Simulation summary

crystal & space group & case & method & remark & result & expt. \\
\hline
tetragonal ordered GaZrTe$_{0.5}$Se$_{0.5}$ & P4mm & - & r²SCAN+rVV10 & - & magnetic moment 0.0 μB per atom & - \\
tetragonal TiVGe$_{2}$ & P4/mmm & - & DFT-PBEsol & - & formation energy -0.2 eV per atom & - \\
monoclinic Na$_{3}$PO$_{2}$S$_{2}$ & Cm & - & r²SCAN+rVV10 & - & density 2.28 g/cm³; cohesive energy 4.07 eV/atom & - \\
trigonal CsAu$_{3}$Se$_{2}$ & P-3m1 & - & WC & - & calculated band gap 1.9 eV & - \\
orthorhombic BaF$_{2}$ & - & - & r²SCAN0 & - & volume 18 Å³ per atom & BaF2 (Fm-3m): volume 19.86 Å³/atom (diffraction) \\
tetragonal ordered Mg$_{0.5}$Hg$_{0.5}$S & P-4m2 & (001) biaxial strain, ε$_{∥}$ = +2%, ε$_{⊥}$ = 0 & DFT-r2SCAN & - & calculated smallest direct gap 1.537 eV & - \\
tetragonal CaPdAs & I4$_{1}$md & - & DFT-PBEsol & - & magnetic moment 0.0 μB per atom & - \\
GeSi2O6 & C2 & - & HSE06@PBE & - & calculated band gap 6.7 eV & - \\
monoclinic Li$_{3}$Cu$_{2}$Cl$_{5}$ & C2/m & - & MACE-MPA-0 (machine-learned potential) & - & shear modulus (Hill average) 9.04 GPa; Young's modulus (Hill average) 23.17 GPa; highest zone-centre vibration of the computed cell 372.0 cm⁻¹; Poisson's ratio (Hill average) 0.281; longitudinal speed of sound in a polycrystal 3.399 km/s; transverse speed of sound in a polycrystal 1.875 km/s & - \\
cubic AlAs & - & (111) biaxial strain, ε$_{∥}$ = +1.6%, ε$_{⊥}$ = 0 & PBE+D3 & - & hole mass (harmonic mean over directions) 0.217 m_e; energy relative to the unstrained cell 6.212 meV/atom; mean in-plane stress, positive in tension 2.626 GPa & - \\
orthorhombic ordered Al$_{0.75}$In$_{0.25}$Sb$_{0.5}$As$_{0.5}$ & Cmm2 & - & DFT-r2SCAN & - & electron effective mass 0.13 electron masses & - \\
tetragonal Ta$_{2}$IrCu & I4/mmm & - & DFT-r2SCAN & without LO-TO splitting & highest zone-center phonon 212 cm⁻¹ & - \\
Heusler YAu$_{2}$In & Fm-3m & - & DFT-PBEsol & - & volume 20 Å³ per atom & volume 20.47 Å³/atom (diffraction) \\
hexagonal Lu$_{3}$AgAu$_{2}$In$_{3}$ & P-62m & - & DFT-r2SCAN & - & bulk modulus 93 GPa & - \\
cubic Ra$_{2}$Ge & Fm-3m & - & DFT-r2SCAN & - & volume 47 Å³ per atom & - \\
Hf2CTe & P63/mmc & - & DFT-r2SCAN & - & magnetic moment 0.0 μB per atom & - \\
CaSmCuNiO6 & R3 & - & DFT-r2SCAN & - & formation energy -2.0 eV per atom & - \\
cubic NiZrTe & F-43m & - & DFT-PBEsol & - & calculated band gap 0.0 eV & - \\
orthorhombic BiSeBr & Pnma & - & DD-r²SCANH with spin-orbit coupling & - & excess of the least direct gap over the band gap by DD-r2SCANH 0.08 eV & - \\
orthorhombic TlLa$_{2}$CuSe$_{4}$ & Cmcm & temperature: 300 & Boltzmann equation in r²SCAN+rVV10 & - & mean lattice thermal conductivity at 300 K by the Boltzmann equation in r2SCAN 0.58 W/(m K) & - \\
TiRh7 & Fm-3m & wavelength: 800, thickness: 10 & DFT-PBEsol & - & chroma C* 3; share of sunlight that a flat surface absorbs 22 %; share of daylight that a film 10 nm thick passes 11 %; width of the hyperbolic range of photon energy 0.00 eV & - \\
ferroelectric NaNO$_{2}$ & - & under +1.5% shear between [010] and [100] & DFT-r2SCAN & doubtful & shortest distance from Na to its first shell of neighbours 2.421 Å & - \\
rhombohedral Co$_{5}$Be$_{4}$P & R-3m & - & DFT-r2SCAN & - & magnetic moment 0.0 μB per atom & - \\
KTi2N3 & P-3m1 & - & DFT-PBEsol & - & static dielectric constant 86 & - \\
Ta2PdS6 & C2/m & sheet, 2 layers & PBE+D3(BJ) & - & cleavage energy 0.5 J/m² & - \\
hexagonal ordered LuIn$_{0.5}$Ga$_{0.5}$O$_{3}$ & P-6m2 & - & MACE-MPA-0 (machine-learned potential) & - & shear modulus (Hill average) 66.94 GPa; Young's modulus (Hill average) 176.0 GPa; elastic constant C11 242.9 GPa; elastic constant C12 126.4 GPa; elastic constant C13 118.3 GPa; elastic constant C33 217.9 GPa & - \\
WTeS & C2/m & sheet, 1 layer & PET-OMat-S+D3(BJ) (machine-learned potential) & - & cleavage energy 0.5 J/m² & - \\
orthorhombic RbNaO & Cmcm & - & r²SCAN+rVV10 & - & density 3.29 g/cm³; energy above competing phases 207 meV/atom; cohesive energy 2.67 eV/atom & - \\
triclinic BiCd$_{2}$I$_{7}$ & P-1 & - & DFT-HSE06 & - & calculated band gap 3.1 eV & - \\
Zr & Fm-3m & - & DFT-PBEsol & - & density of states within about 0.2 eV of the Fermi level 1.424 states/eV per atom; mean Fermi velocity 5.082 10⁵ m/s; shear modulus (Hill average) 32.40 GPa; Young's modulus (Hill average) 87.34 GPa; elastic constant C11 120.6 GPa; elastic constant C12 83.35 GPa & Zr (P63/mmc): shear modulus 35.8 GPa (polycrystal), Young's modulus 96.5 GPa (297 K, crystal bar) \\
rhombohedral NaPrMn$_{2}$O$_{6}$ & R32 & - & DFT-HSE06 & - & density 5.94 g/cm³ & - \\
Mg2NbN3 & C2/c & - & DFT-HSE06 & - & calculated least direct gap 3.08 eV; density 4.17 g/cm³ & - \\